Simulation summary

According to r2SCAN+rVV10, orthorhombic Br2CsI [Pnma, #62] has a volume of 39.5 Å³/atom.

At the PBE level, Cs2Pb3S4 [Ibam] shows a volume of 38.7 Å³/atom.

At the PBE level, rhombohedral CTiZr [R3m, #160] shows a volume of 15.2 Å³/atom.

According to r2SCAN+rVV10, Nb4C2PCl2 [R3m] has a volume of 15.1 Å³/atom.

According to PBE, TaTcSi [Pnma] has a volume of 15.2 Å³/atom.

According to r2SCAN, orthorhombic BiCa2O4 [Pbam, #55] has a volume of 14.3 Å³/atom.

According to r2SCAN, tetragonal BaMgO4 [I4_1/amd, #141] has a volume of 12.8 Å³/atom.

Experimentally, PdTe2 (P-3m1) at ambient pressure has a volume of 23.90 Å³/atom (113 K, diffraction). At the PBEsol level, trigonal PdTe2 [P-3m1, #164] (under 0.5 GPa pressure) shows a volume of 23.7 Å³/atom.